HSE06 predicts that Fe5Co6Ge (space group Immm) has a calculated band gap of 0.0 eV.
HSE06 gives Ni3MnTe8 (space group C2/m) a calculated band gap of 0.0 eV.
HSE06 predicts that K2UNp2S6 (space group C2/m) has a calculated band gap of 2.0 eV.
HSE06 predicts that Pr3NS3 (space group Pnma) (remark: 4f levels left out) has a calculated band gap of 2.0 eV.
HSE06 predicts that Ga3SiAsTeSe2 (space group P3m1) has a calculated band gap of 1.1 eV.
HSE06 predicts that Li2Cr2(HPO4)3(PO4) (space group P1) has a calculated band gap of 0.1 eV.
HSE06 gives CsUNbO6 (space group P21/c) a calculated band gap of 4.3 eV.
Experimentally, SnS0.8Se0.2 (alloy, orthorhombic, Pnma) has a smallest direct gap of 1.2 eV (film, UV-Vis transmission). LDA gives ordered SnS0.8Se0.2 (space group I4/mmm) (at the lattice parameters of Pb5S4Se) a calculated band gap of 0.0 eV.